Compound & Symmetry & Functional & Atomic volume [A^3/atom] & measured \\
\hline
monoclinic TaAgBaS$_{4}$ & P2$_{1}$/m & r2SCAN+rVV10 & 25.6 & - \\
trigonal CrAgCs$_{2}$Cl$_{6}$ & P$\bar{3}$m1 & r2SCAN+U+rVV10 & 27.7 & - \\
AgOCN & P21/m & r2SCAN+rVV10 & 14.0 & volume = 14.89 Å³/atom (diffraction) \\
monoclinic InFeCsCl$_{6}$ & C2 & r2SCAN+U+rVV10 & 31.5 & - \\
trigonal Ni$_{3}$Cu$_{2}$S$_{4}$ & P321 & r2SCAN+rVV10 & 14.1 & - \\
Nb5Mn3 & P4/mmm & PET-OMat-S (machine-learned potential) & 15.5 & - \\
rhombohedral Al$_{3}$MoY$_{2}$ & R$\bar{3}$m & DFT-r2SCAN & 20.1 & - \\
cubic strontium germanate & - & BEEF-vdW & 11.5 & SrGeO3 (C2/c): volume = 15.91 Å³/atom (293 K, diffraction) \\